Calculated properties

r2SCAN gives Y2Pt6Sn intermetallic (space group C2/m, no. 12) a bulk modulus of 162 GPa. r2SCAN predicts that SrAuBi intermetallic (space group P-6m2, no. 187) has a bulk modulus of 47 GPa. r2SCAN predicts that NiPt intermetallic (space group P4/nmm, no. 129) has a bulk modulus of 239 GPa. r2SCAN predicts that La2Cu2AsO2Te (space group P4mm, no. 99) has a bulk modulus of 75 GPa. PBEsol+D3(BJ) predicts that cubic antiperovskite Na3TeH has a bulk modulus of 29 GPa. r2SCAN gives the scandium hafnium silicide ScHf2Si2 (space group P4/mbm, no. 127) a bulk modulus of 132 GPa. r2SCAN gives BaCu2Al intermetallic (space group R-3m, no. 166) a bulk modulus of 54 GPa. r2SCAN predicts that KGd2H2S2 (space group R-3m, no. 166) has a bulk modulus of 53 GPa. r2SCAN predicts that the strontium platinum arsenide Sr2Pt4As3 (space group I-4m2, no. 119) has a bulk modulus of 111 GPa. r2SCAN predicts that Sc2Ni2Pd intermetallic (space group P4/mbm, no. 127) has a bulk modulus of 124 GPa. r2SCAN predicts that Ca4ScPd5 intermetallic (space group P4/mmm, no. 123) has a bulk modulus of 68 GPa. r2SCAN predicts that Pd5Pt4Al4 (space group I4/m) has a bulk modulus of 193 GPa. r2SCAN gives the lanthanum iridium gold carbide La2IrAuC (space group P4/mmm, no. 123) a bulk modulus of 108 GPa. HSE06, Reuss's bound, as under hydrostatic pressure predicts that LiN3 (lithium azide) (space group C2/m, no. 12) has a bulk modulus of 29 GPa. Experiment gives LiN3 (C2/m) a bulk modulus of 19.1 GPa (equation of state). r2SCAN predicts that SrHfPt2Al intermetallic (space group I-4m2, no. 119) has a bulk modulus of 103 GPa. r²SCAN+U predicts that the copper iron rhodium oxide CuFeRh2O5 (space group P-6m2, no. 187) has a bulk modulus of 204 GPa. r2SCAN gives CaZnGaAl2 intermetallic (space group I4mm, no. 107) a bulk modulus of 70 GPa. PET-MAD-S 1.6 (machine-learned potential) predicts that the lanthanum platinum palladium phosphide La2Pt2Pd2P3 (space group I-4m2, no. 119) has a bulk modulus of 123 GPa. r2SCAN gives Ba2PO3N (space group Pnma, no. 62) a bulk modulus of 80 GPa. r²SCAN+rVV10 gives the silver tin telluride Ag2SnTe3 (space group P-3m1, no. 164) a bulk modulus of 48 GPa. r²SCAN+rVV10 gives NaCaMgZrCo3Si3 (space group P4/nmm, no. 129) a bulk modulus of 47 GPa. r2SCAN gives Fe2NiPt (space group I4/mmm) a bulk modulus of 200 GPa. r2SCAN predicts that Mn2Ni4Zn3 intermetallic (space group P-3m1, no. 164) has a bulk modulus of 152 GPa. r²SCAN+rVV10 gives InTeCl (indium telluride chloride) (space group P21/c, no. 14) a bulk modulus of 18 GPa. r2SCAN predicts that VRh6Pt intermetallic (space group P4/mmm, no. 123) has a bulk modulus of 278 GPa. r2SCAN predicts that CaMgAgAu (space group F-43m) has a bulk modulus of 60 GPa. r2SCAN predicts that the calcium palladium silver arsenide Ca2Pd3AgAs4 (space group P-4m2, no. 115) has a bulk modulus of 94 GPa. r2SCAN gives the nickel thorium nitride Ni2Th7N5 (space group Cmmm, no. 65) a bulk modulus of 144 GPa. PBEsol predicts that ordered InP0.75Sb0.25 (space group P3m1, no. 156) has a bulk modulus of 58 GPa. r²SCAN+U predicts that KNi2Al2SbSi2O12 (space group C2, no. 5) has a bulk modulus of 63 GPa. r2SCAN gives Y2PdZn (space group Fm-3m) a bulk modulus of 80 GPa. r2SCAN predicts that the zirconium aluminum nitride Zr3Al3N (space group Fd-3m, no. 227) has a bulk modulus of 144 GPa.